Calculated properties

When B20 cobalt monosilicide is calculated with r2SCAN+DMFT at 600 K with a fixed double counting, paramagnetic, the PM-state E_gap (DMFT) is 0.0 eV, the mass enhancement m*/m from DFT+DMFT is 1.28, the electronic specific heat coefficient γ per formula unit from dynamical mean-field theory is 0.9 mJ/(mol K²), the largest unscreened (instantaneous) local moment along one axis within DMFT is 1.28 μB and the maximum persistent local moment μ_loc (one Cartesian component, paramagnetic DMFT) is 0.07 μB. As measured, it has a Sommerfeld coefficient of 1 mJ/(mol K²) (at a low temperature, from the heat capacity, on a single crystal).